First-principles data

HSE06+D3(BJ) gives monoclinic AsFCl2 (space group #8) (remark: doubtful: it relaxed to a cell whose proportions differ from the given one's by over 8%) a volume of 26 Å³/atom.

GFN1-xTB (tight binding) predicts that Si3Ge5 (space group R3m) (-1.5% biaxial strain in the (0001) plane) has a volume of 23 Å³/atom.

r²SCAN+U predicts that tetragonal KCoTiO4 (space group #82) has a volume of 17 Å³/atom.

DFT (PBEsol) gives tetragonal TaNb2P3 (space group #109) a volume of 16 Å³/atom.

MACE-MPA-0 (machine-learned potential) predicts that tetragonal Zr3Ru2Fe (space group #123) (under 12 GPa pressure) has a volume of 16 Å³/atom.

DFT (r2SCAN) gives half-Heusler TiNiGe (space group F-43m) a volume of 15 Å³/atom.

DFT (PBEsol) gives tetragonal HfTa7 (space group #123) a volume of 18 Å³/atom.

In the lab, unstrained TeO2 (P41212) shows a volume of 14.70 Å³/atom (diffraction). SevenNet-l3i5 (machine-learned potential) predicts that alpha-TeO2 (space group P41212) (-2% biaxial strain in the (110) plane) has a volume of 15 Å³/atom.

DFT (r2SCAN) predicts that hexagonal Zr5Bi (space group #189) has a volume of 23 Å³/atom.

DFT (PBEsol) gives AuSnSb (space group C2) a volume of 27 Å³/atom.

DFT (PBEsol) gives Zr4PtGa3 (space group P4/mmm) a volume of 18 Å³/atom.

r²SCAN+U gives trigonal LaCoTeO6 (space group #149) a volume of 13 Å³/atom.